According to r²SCAN, orthorhombic NbNi<sub>2</sub>B<sub>2</sub> (Cmc2<sub>1</sub>, No. 36) has a bulk modulus B<sub>0</sub> of 280 GPa. According to r²SCAN, tetragonal SrLa<sub>2</sub>Au<sub>3</sub> (P4/mmm, No. 123) has a real part of the dielectric function at 633 nm of -7.2 and an optical dielectric constant (imaginary part, 633 nm) of 13. According to r²SCAN shifted to the HSE06 gap, K3Ta3O6(BO3)2 (P-62m) has a direct absorption edge (α = 1 μm⁻¹) of 5.01 eV, a calculated absorption threshold measured from the band-gap energy of 0.78 eV, a direct absorption edge (α = 10 μm⁻¹) of 5.41 eV, a linear absorption coefficient (direct transitions, 589 nm) of 0.00 per μm and a photovoltaic efficiency limit of a 0.5 μm film from direct optical transitions of 0.0 %. According to optB88-vdW, Be3N2 (P63/mmc) (+3% biaxial strain in the (0001) plane, other dimensions held) has a calculated bandgap energy of 3.62 eV. Measurements on Be3N2 (Ia-3) find a band gap of 3.8 eV (film, ellipsometry).